## ZrSc₄C₂N₃ (R3̄m), spin-orbit: if heavy
r2SCAN with the coupling to phonons results
Sommerfeld coefficient γ (r2SCAN, SOC-corrected where applicable): 5.55 mJ/(mol K²)

## GaSm₃O₆ (Cmc2₁)
r2SCAN results
hydrogenic donor binding energy: 45.4 meV
effective Bohr radius of a hydrogenic donor: 11.2 Å
total (electronic + ionic) dielectric constant ε0 for screening of a point charge: 14.0

## Al₃Pd₂Yb (P6/mmm)
r2SCAN results
elastic constant C11: 179 GPa
elastic constant C12: 71.3 GPa
elastic constant C13: 77.4 GPa
elastic constant C33: 207 GPa
elastic constant C44: 59.8 GPa

## Ag₃Cr(NH₃)₆(CN)₆·2H₂O (P1̄)
r2SCAN+rVV10 results
K0: 20 GPa

## rhombohedral manganese titanate (0001) covered by trigonal V₆C₅(0001)
r2SCAN+rVV10 results
remark: this method failed a lab check: work of separation
interfacial work of separation: 1.24 J/m2

## A15 trichromium silicide
optB86b-vdW results
stiffness matrix element C33: 497 GPa
stiffness matrix element C44: 144 GPa
stiffness matrix element C66: 144 GPa
measured: C44 129 GPa

## Cu₂Ni₄Fe (C2/m)
PBEsol results
average DOS within approximately ±0.2 eV of the Fermi level: 0.953 states/eV per atom
spin polarization around the Fermi energy: -59.91 %
G_Hill: 87.33 GPa
Hill-averaged Young's modulus: 229.5 GPa
largest local spin magnetic moment μ_spin: 2.666 μB
VRH Poisson's ratio: 0.314

## Sn₂Ag₄Se₅ (R3̄m)
r2SCAN+rVV10 results
Ag 4d electron count per atom (filled states): 9.8
centroid of the occupied Ag 4d PDOS (EF = 0): -3.88 eV
Sn 5s electron count per atom (filled states): 1.8
centroid of the occupied Sn 5s PDOS (EF = 0): -6.10 eV
Sn 5p electron count per atom (filled states): 1.8
Se 4p electron count per atom (filled states): 4.7

## CrMoV₂ (Fm3̄m), +0.75% uniaxial strain along [110]
HSE06 results
average DOS within approximately ±0.2 eV of the Fermi level: 0.650 states/eV per atom
avg. Fermi velocity vF: 6.299 10⁵ m/s

## 3R-MoS2 (R3m)
PBEsol+DMFT results
largest lasting magnetic moment of any d shell in the paramagnetic regime: 0.000 μB
instantaneous d-shell moment (maximum over sites): 1.718 μB

## HfTe₀.₅₁₉S₁.₄₈₁ (P3̄m1), random-alloy phase
HSE06 results
M-point conduction band edge relative to the VBM: 1.16 eV
energy of the lowest conduction band near the k-point (0, 0.29, 0.26) above the valence-band top: 1.32 eV

## Ni₃La₂Si₂ (C2/m)
r2SCAN results
minimum Ni–Si interatomic distance: 2.29 Å
minimum La–Si interatomic distance: 3.09 Å